We ran OFR2 on MoIr6Ga (P4/mmm) and found that its cell volume per atom is 14.2 Å^3/atom.

When breithauptite (nickel monoantimonide) is calculated with r2SCAN meta-GGA, the cell volume per atom is 17.1 Å^3/atom. Experiment gives it a volume of 17.28 Å³/atom (diffraction).

We ran r2SCAN+rVV10 on FrGaS2 (C2/c) and found that its cell volume per atom is 31.3 Å^3/atom.

We ran vdW-DF3-opt2 on ordered Ta0.25Nb0.75Se2 (R3m) and found that its cell volume per atom is 21.8 Å^3/atom.

We ran non-SCC DFTB (tight binding) on alpha-quartz silicon dioxide (P3221) (at a pressure of 12 GPa) and found that its cell volume per atom is 9.9 Å^3/atom. When SiO2 (P3121) at ambient pressure is measured, the volume is 12.62 Å³/atom (diffraction).

When Na3CaYTe4 (P-43m) is calculated with optB88-vdW, the cell volume per atom is 38.2 Å^3/atom.

When Ca3MgPAsI2 (Pm) is calculated with PET-MAD-S 1.6+D3(BJ) (machine-learned potential), the cell volume per atom is 28.7 Å^3/atom.

We ran PET-OMat-S (machine-learned potential) on ordered Pd3Al0.5In0.5 (R-3m) (periodic 2/2 multilayer) and found that its cell volume per atom is 15.7 Å^3/atom.

When EuBiO2F (P21/m) is calculated with r2SCAN meta-GGA, the cell volume per atom is 18.5 Å^3/atom.

We ran r2SCAN+rVV10 on ordered Rb0.5Li0.5Cl (Cmcm) and found that its cell volume per atom is 26.0 Å^3/atom.

We ran r2SCAN+rVV10 on Zr2MoO7 (P-1) and found that its cell volume per atom is 12.1 Å^3/atom.

When A15 Mo3Ga (Pm-3n) is calculated with AM05, the cell volume per atom is 14.8 Å^3/atom. Measurements on it find a volume of 15.06 Å³/atom (30 K, diffraction).